Task: estimate the r²SCAN result for TiSi5O12 (space group I222).
Answer: volume per atom 15 A^3/atom

Task: estimate the HSE06 result for Ruddlesden–Popper Ba$_3$Sn$_2$O$_7$.
Answer: volume per atom 15 A^3/atom

Task: estimate the PBE result for cubic WMoC (space group P2$_1$3, no. 198).
Answer: volume per atom 12 A^3/atom

Q: What does PET-OMAD-S (machine-learned potential) give for cubic V$_3$W (space group Fm$\bar{3}$m, no. 225)?
A: The volume per atom is 14 A^3/atom.

Task: estimate the r²SCAN result for rhombohedral LiYTeSe (space group R3m, no. 160).
Answer: volume per atom 26 A^3/atom

Q: What does r2SCAN+rVV10 give for monoclinic Tl$_4$HgSeS$_2$ (space group Cc, no. 9)?
A: The volume per atom is 27 A^3/atom.

Task: estimate the PBE result for Ga2AlN3 (space group P3m1).
Answer: volume per atom 11 A^3/atom

Task: estimate the r²SCAN result for rhombohedral Na$_5$Pu$_3$O$_{12}$ (space group R3, no. 146).
Answer: volume per atom 14 A^3/atom

Task: estimate the PBE result for cubic Cs$_2$MnCl$_6$ (space group Fm$\bar{3}$m, no. 225).
Answer: volume per atom 32 A^3/atom

Q: What does PBEsol give for W3MoO12 (space group Pmm2) (-3% uniaxial strain along [001])?
A: The volume per atom is 14 A^3/atom.

In experiments on Li (Im-3m) at ambient pressure, the volume is 21.61 Å³/atom (293 K, diffraction).
Q: What does PBEsol give for body-centered cubic Li (at p = 1 GPa)?
A: The volume per atom is 19 A^3/atom.

As measured, unstrained CsO (Immm) has a volume of 26.11 Å³/atom (diffraction).
Task: estimate the BLYP+D3 result for orthorhombic CsO (space group Immm, no. 71) ((001) plane strained biaxially by +1.2%).
Answer: volume per atom 29 A^3/atom

Q: What does PBEsol give for IrRhAl2 (space group P4/mmm) (1 + 1 superlattice)?
A: The volume per atom is 13 A^3/atom.

Q: What does r²SCAN give for tetragonal KAg$_2$F$_6$ (space group P4/m, no. 83)?
A: The volume per atom is 17 A^3/atom.

In experiments on LiSiBO4 (I-4), the volume is 9.29 Å³/atom (diffraction).
Task: estimate the r²SCAN result for LiSiBO4 (space group P1).
Answer: volume per atom 9 A^3/atom

Task: estimate the r²SCAN result for rhombohedral SrTi$_2$SnO$_6$ (space group R3m, no. 160).
Answer: volume per atom 12 A^3/atom

Task: estimate the PET-OMat-S (machine-learned potential) result for rhombohedral CdZnSeTe (space group R3m, no. 160).
Answer: volume per atom 30 A^3/atom

Experimentally, unstrained AlSb (F-43m) has a volume of 28.86 Å³/atom (diffraction).
Task: estimate the PBE+SOC result for AlSb (space group F-43m) (+4.5% biaxial strain in the (001) plane).
Answer: volume per atom 32 A^3/atom

Task: estimate the r²SCAN result for SrZnGa (space group P-6m2).
Answer: volume per atom 25 A^3/atom

Q: What does r²SCAN give for monoclinic Ca$_2$NbWO$_6$ (space group P2$_1$/c, no. 14)?
A: The volume per atom is 12 A^3/atom.

Task: estimate the PBEsol result for TaV3 (space group Fm-3m).
Answer: volume per atom 14 A^3/atom

Task: estimate the r²SCAN result for rhombohedral Bi$_2$Ti$_3$As$_2$O$_{12}$ (space group R3, no. 146).
Answer: volume per atom 13 A^3/atom

In the lab, unstrained GaN (P63mc) shows a volume of 11.52 Å³/atom (diffraction).
Q: What does SevenNet-0 (machine-learned potential) give for hexagonal GaN ((0001) plane strained biaxially by -1%)?
A: The volume per atom is 12 A^3/atom.

Task: estimate the HSE06 result for orthorhombic AlP (space group Aem2, no. 39).
Answer: volume per atom 22 A^3/atom